{"formula": "Nb3Au2 intermetallic", "sg": "I4/mmm", "case": "Ir_Au center, 10% Ir", "xc": "PBEsol", "DOS within ~0.4 eV of EF [states/eV per atom]": 0.691}
{"formula": "Ta5Ru intermetallic", "sg": "Cmmm", "xc": "GAM", "volume [A^3/atom]": 17.4}
{"formula": "potassium zirconium selenide (K2ZrSe3)", "sg": "Cmc21", "xc": "r²SCAN", "shear modulus μ [GPa]": 10, "elastic modulus (E) [GPa]": 26}
{"formula": "YSc2MgPd4 intermetallic", "sg": "R-3m", "xc": "r²SCAN", "volume [A^3/atom]": 18.3}
{"formula": "Ti2C", "sg": "Fd-3m", "case": "La substituting for Ti, 1 in 32", "xc": "HISS", "DOS within ~0.4 eV of EF [states/eV per atom]": 0.343}
{"formula": "Na2MgSi5O12 pyroxene", "case": "Li_Mg center", "xc": "HSE06", "(-1/0) level relative to the valence band maximum [eV]": 1.33, "(-1/0) level's depth below the conduction band minimum [eV]": 5.67}
{"formula": "iron chromium oxide (FeCrO3)", "sg": "R-3", "case": "(0001) facet, Fe termination above 3 O, from the bulk band edges", "xc": "HSE06", "surface electron affinity χ [eV]": 2.89}
{"formula": "CaSe2O5", "sg": "Pbca", "case": "interstitial Ca", "xc": "HSE06", "remark": "further charges may be stable", "(+1/+2) level relative to the valence band maximum [eV]": 2.21, "(+1/+2) level's depth below the conduction band minimum [eV]": 2.69, "(0/+1) level relative to the valence band maximum [eV]": 2.74, "(0/+1) level's depth below the conduction band minimum [eV]": 2.16}
{"formula": "Hf3Zr2C3N2", "sg": "Cm", "xc": "r²SCAN", "DOS within ~0.4 eV of EF [states/eV per atom]": 0.210}
{"formula": "Y3Co4Ga4 intermetallic", "sg": "I-43m", "xc": "r²SCAN", "bulk modulus [GPa]": 91}
{"formula": "Y3NiPd2In3", "sg": "P-62m", "xc": "r²SCAN", "number of 4d electrons per yttrium atom in filled states": 2.0, "band center ε_4d − EF of occupied Y states [eV]": -2.27, "number of 3d electrons per nickel atom in filled states": 8.9, "band center ε_3d − EF of occupied Ni states [eV]": -1.55, "number of 4d electrons per palladium atom in filled states": 9.3, "band center ε_4d − EF of occupied Pd states [eV]": -3.41}
{"formula": "CrV(P2O7)2 (010) surface", "sg": "P1", "xc": "r²SCAN+U+rVV10", "remark": "may be polar", "surface energy σ [J/m²]": 0.91}
{"formula": "ScNiRhPt intermetallic", "sg": "Pmmm", "xc": "r²SCAN", "saturation magnetization [T]": 0.21, "DOS spin polarization at EF [%]": -39}
{"formula": "ScMgPt4Ga2 intermetallic", "sg": "P4/mmm", "xc": "r²SCAN", "average QTAIM charge of Sc [e]": 1.66, "average QTAIM charge of Mg [e]": 1.64, "average QTAIM charge of Pt [e]": -1.14, "average QTAIM charge of Ga [e]": 0.63}
{"formula": "gadolinium nickel oxide (Gd2Ni2O5)", "sg": "P4/mmm", "xc": "HSE06", "calculated smallest direct gap [eV]": 2.63}
{"formula": "MgBeGe2P4", "sg": "I-4", "case": "+2% biaxial strain in the (110) plane, other dimensions held", "xc": "LDA", "calculated band gap [eV]": 0.89}
{"formula": "lithium manganese sulfide (Li2MnS3)", "sg": "C2/m", "xc": "r²SCAN shifted to the HSE06 gap", "calculated E_onset − Eg [eV]": 0.40, "E_onset (direct absorption, α = 10/μm) [eV]": 1.61, "direct optical absorption coefficient α at λ = 589 nm [per μm]": 35, "ideal solar conversion efficiency of a 0.5 micron thick PV cell without phonon-assisted absorption [%]": 21.4}
{"formula": "hafnium bismuth nitride (Hf4BiN2)", "sg": "R-3m", "xc": "HSE06+D3", "ΔHf [eV atom⁻¹]": -1.12}
{"formula": "C19H17NO3", "sg": "P-1", "xc": "r²SCAN+rVV10", "average QTAIM charge of C [e]": 0.19, "average QTAIM charge of H [e]": 0.08, "average QTAIM charge of O [e]": -1.21, "average QTAIM charge of N [e]": -1.31}
{"formula": "Rb3CeHo2S6", "sg": "C2/m", "xc": "HSE06", "remark": "4f levels left out", "calculated band gap [eV]": 2.94}
{"formula": "HgSbSe2I", "sg": "C2/m", "xc": "HSE06", "crystallographic density Dx [g/cm3]": 6.367, "mean nearest-neighbour (NN) spacing [angstrom]": 2.658, "cell length a [angstrom]": 15.01, "unit-cell edge length b [angstrom]": 4.172, "c [angstrom]": 10.12, "∠(a, c) of the conventional cell [°]": 91.04}
{"formula": "yttrium chromium sulfide (Y3CrS6)", "sg": "Pnnm", "xc": "r²SCAN", "√⟨u_a²⟩ of Y at 298 K [angstrom]": 0.084, "rms displacement u_rms of Y along [010] at T = 298 K [angstrom]": 0.083, "u_rms,∥c(Y, 298 K) [angstrom]": 0.069, "√⟨u_a²⟩ of Cr at 298 K [angstrom]": 0.073, "rms displacement u_rms of Cr along [010] at T = 298 K [angstrom]": 0.073, "u_rms,∥c(Cr, 298 K) [angstrom]": 0.074}
{"formula": "Cu3Zn(OH)6Cl2", "sg": "P-3m1", "xc": "r²SCAN+U+rVV10", "distance between the nearest oxygen and hydrogen atoms [angstrom]": 0.97, "distance between the nearest copper and oxygen atoms [angstrom]": 1.97, "distance between the nearest zinc and oxygen atoms [angstrom]": 2.11, "distance between the nearest hydrogen and chlorine atoms [angstrom]": 2.29}
{"formula": "zirconium hafnium niobium selenide (Zr2HfNbSe8)", "sg": "C2/m", "xc": "rVV10", "ΔHf [eV atom⁻¹]": -1.15}
{"formula": "rock-salt AgBr", "sg": "Fm-3m", "xc": "HSEsol", "G_iso [GPa]": 11.2, "isotropic modulus of elasticity E [GPa]": 31.2, "ν (polycrystalline)": 0.393, "elastic constant C11 [GPa]": 71.8, "elastic constant C12 [GPa]": 37.1, "elastic constant C13 [GPa]": 37.1, "experiment": "shear modulus 8.8 GPa, Young's modulus 24.7 GPa, Poisson's ratio 0.399 (rock salt, single crystal, 300 K, Hill average of measured single-crystal constants, ultrasonic pulse), C11 56 GPa (single crystal, 298 K), C12 32.7 GPa (300 K)"}
{"formula": "OsCl3", "sg": "R-3m", "xc": "r²SCAN+rVV10", "energy above the convex hull [meV/atom]": 39, "atomisation energy per atom [eV atom⁻¹]": 3.73, "crystallographic density Dx [g/cm3]": 5.03, "formation energy E_f calculated with spin–orbit coupling (SOC) [eV atom⁻¹]": -0.602, "experiment": "OsCl3 (phase not stated): density 5.3 g/cm³, formation enthalpy -190.4 kJ/mol (298 K)"}
{"formula": "lanthanum tantalum oxide (LaTa3O9)", "sg": "Pnma", "xc": "r²SCAN", "largest phonon frequency in the Brillouin zone [cm⁻¹]": 906, "⟨ωph⟩ [cm⁻¹]": 364, "Debye temperature from the first moment of the phonon density of states [K]": 699, "largest phonon band gap [cm⁻¹]": 0, "energy of zero-point lattice vibrations [meV/atom]": 67.8, "cV(298 K) [J/g·K]": 0.297}
{"formula": "radium calcium yttrium oxide (RaCa2Y6O12)", "sg": "P-6", "xc": "r²SCAN", "number of 4d electrons per yttrium atom in filled states": 1.2, "normalized first moment of the occupied Y 4d projected density of states about the VBM [eV]": -1.87, "number of 2p electrons per oxygen atom in filled states": 5.1, "normalized first moment of the occupied O 2p projected density of states about the VBM [eV]": -1.28}
{"formula": "Pt3Sn2", "sg": "Pnma", "case": "(001) surface, 8.8 Å film", "xc": "r²SCAN", "workfunction [eV]": 4.92}
{"formula": "Cu2TiSi4O12", "sg": "C2/m", "xc": "r²SCAN+U+rVV10", "bulk modulus [GPa]": 60}
{"formula": "Al4AsSbBi2", "sg": "P2/m", "case": "at 1 GPa", "xc": "r²SCAN", "DOS within ~0.2 eV of EF [states/eV per atom]": 0.418}
{"formula": "indium telluride (InTe)", "sg": "P63/mmc", "xc": "r²SCAN", "crystallographic density Dx [g/cm3]": 5.37, "energy above the convex hull of competing phases [meV/atom]": -53, "atomisation energy per atom [eV atom⁻¹]": 2.81, "experiment": "InTe (I4/mcm): density 6.29 g/cm³ (298 K)"}